Calculated properties

1. rhombohedral Al2MgSe4 [R-3m, no. 166]: r2SCAN ρ_calc 3.79 g/cm³, E_hull (compound itself excluded from the hull) 29 meV per atom, E_coh 3.85 eV atom⁻¹
2. orthorhombic FrB3O5 [P2_12_12_1, no. 19]: DD-r²SCANH with spin-orbit coupling energy by which the lowest direct gap exceeds the band gap with the DD-r2SCANH functional 0.02 eV
3. AgMnF3 [I4/mcm], start: HSE06: spin-polarised G₀W₀@HSE06 (with PBE+U's spin-orbit coupling added) HSE06+G0W0 band gap with spin-orbit coupling 4.38 eV, splitting between majority- and minority-spin CBMs (HSE06-based G0W0, SOC included) 0.00 eV
4. monoclinic NbSe2I2 [C2/m, no. 12]: r²SCAN+rVV10 calculated Kane energy parameter of the lowest vertical band-to-band transition 0.00 eV, calculated absorption onset relative to the band gap 0.19 eV
5. monoclinic Cr2OF5 [C2, no. 5]: r²SCAN+U ρ_calc 3.96 g/cm³, E_hull (compound itself excluded from the hull) 55 meV per atom
6. NiCu2 [Immm]: PBEsol lattice parameter a 2.488 Å, b-axis lattice constant 3.532 Å, unit-cell parameter c 7.481 Å, ρ_calc 9.385 g/cm³, avg. NN distance r_NN 2.480 Å, shortest nearest-neighbor distance 2.476 Å
7. CaI2 [I41/amd]: HSE06 calculated minimum vertical gap between the valence and conduction bands 4.67 eV
8. AgPt [P-3m1], on the lattice of AgAl: PBEsol electronic DOS in a window of about ±0.2 eV centered on the Fermi energy 0.858 states/eV per atom
9. rhombohedral ordered Sn0.5Ge0.5S [R3m, no. 160]: optB86b-vdW ρ_calc 4.76 g/cm³, E_hull (compound itself excluded from the hull) 52 meV per atom
10. Co2Cu [P-3m1], double counting: fixed, kelvin: 600: PBEsol+DMFT at 600 K with a fixed double counting, paramagnetic calculated paramagnetic-phase band gap from dynamical mean-field theory 0.0 eV, DMFT mass enhancement 2.1, Sommerfeld coefficient γ per formula unit from DMFT 31.0 mJ/(mol K²), max. long-lived local moment m_z (DMFT, PM phase) 0.7 μ_B, maximum instantaneous local moment along a single axis (DMFT) 1.60 μ_B
11. trigonal BaLi8 [P-3m1, no. 164]: r2SCAN maximum zone-center phonon frequency without the nonanalytic correction 322 cm-1, minimum optical vibrational frequency 57 cm-1, frequency ω for in-phase motion of barium and its periodic copies 46 cm-1
12. monoclinic SnMgNa2Se4 [P2/m, no. 10]: r²SCAN+rVV10 ρ_calc 4.55 g/cm³, E_hull (compound itself excluded from the hull) 3 meV per atom, E_coh 3.37 eV atom⁻¹
13. monoclinic ordered GeTe0.5Se0.5 [P2_1/m, no. 11]: r²SCAN+rVV10 calculated band gap 0.0 eV
14. hexagonal Fr3Sb2Cl9 [P-6m2, no. 187]: r²SCAN+rVV10 net magnetic moment μ 0.0 μB/atom
15. monoclinic Hg4OF2 [Cc, no. 9]: r²SCAN+rVV10 ρ_calc 10.07 g/cm³, E_hull (compound itself excluded from the hull) 20 meV per atom
16. orthorhombic Sc2TeS2 [Immm, no. 71]: r2SCAN net magnetic moment μ 0.0 μB/atom
17. orthorhombic V2SrO6 [Cmce, no. 64]: r²SCAN+rVV10 bulk modulus B_0 22 GPa
18. tetragonal Cd2CeF8 [I-42m, no. 121]: r2SCAN ρ_calc 5.36 g/cm³, E_hull (compound itself excluded from the hull) 18 meV per atom, E_coh 4.35 eV atom⁻¹
19. SrMg2Cl6 [P-31m]: r²SCAN+rVV10 ρ_calc 2.59 g/cm³, E_hull (compound itself excluded from the hull) 18 meV per atom, E_coh 3.94 eV atom⁻¹
20. tetragonal TiZr2TaN4 [P4/mmm, no. 123]: PET-OMat-S (machine-learned potential) bulk modulus B_0 267 GPa
21. beta-H2CdO2, +1% (0001) biaxial strain: PBE+D3(BJ) (remark: doubtful) distance from oxygen to the closest atom in its first coordination shell 0.969 Å, maximum first-shell bond length around oxygen 0.969 Å
22. monoclinic Sb4Se3STe2 [Pm, no. 6]: HSE06 calculated band gap 0.6 eV
23. AlB2-type YB2 [P6/mmm, no. 191]: PBEsol bulk modulus B_0 173 GPa
24. hexagonal Cu7Na3S7 [P-6m2, no. 187]: r2SCAN ρ_calc 4.20 g/cm³, E_hull (compound itself excluded from the hull) 21 meV per atom, E_coh 3.59 eV atom⁻¹, density of states at the Fermi energy 0.66 per eV per atom
25. orthorhombic AlFe2B2 [Cmmm, no. 65]: LDA electronic DOS in a window of about ±0.2 eV centered on the Fermi energy 0.423 states/eV per atom, spin polarization ratio near the Fermi energy -12.96 %, largest local spin magnetic moment μ_spin 1.350 μ_B [measured: ordered moment 1.4 μB (orthorhombic AlFe2B2 type, for Fe, neutron powder diffraction)]
26. Cs2AgSbCl6 double perovskite [Fm-3m]: r2SCAN volume 31 Å^3/atom [measured: volume 30.32 Å³/atom (213 K, diffraction)]
27. tetragonal NiCoP [P4/nmm, no. 129]: r2SCAN ρ_calc 7.51 g/cm³, E_hull (compound itself excluded from the hull) 35 meV per atom, E_coh 4.73 eV atom⁻¹, density of states at the Fermi energy 0.25 per eV per atom
28. monoclinic Ni2CuI6 [C2/m, no. 12], two-dimensional crystal, 1-layer-thick film: r²SCAN+rVV10 (remark: not the ground state; doubtful: it includes the strain energy of another functional's geometry) cleavage energy 0.2 J m-2
29. Rb2BiSbTe4 [P2/m]: r²SCAN+rVV10 ρ_calc 5.59 g/cm³, E_hull (compound itself excluded from the hull) 1 meV per atom, E_coh 2.79 eV atom⁻¹
30. NiBeSi [F-43m]: r2SCAN volume 12 Å^3/atom
31. hexagonal CaSe [P6_3/mmc, no. 194]: PBEsol conduction-band effective mass 0.52 m_e
32. TiTaN2 [P-3m1]: PBEsol bulk modulus B_0 313 GPa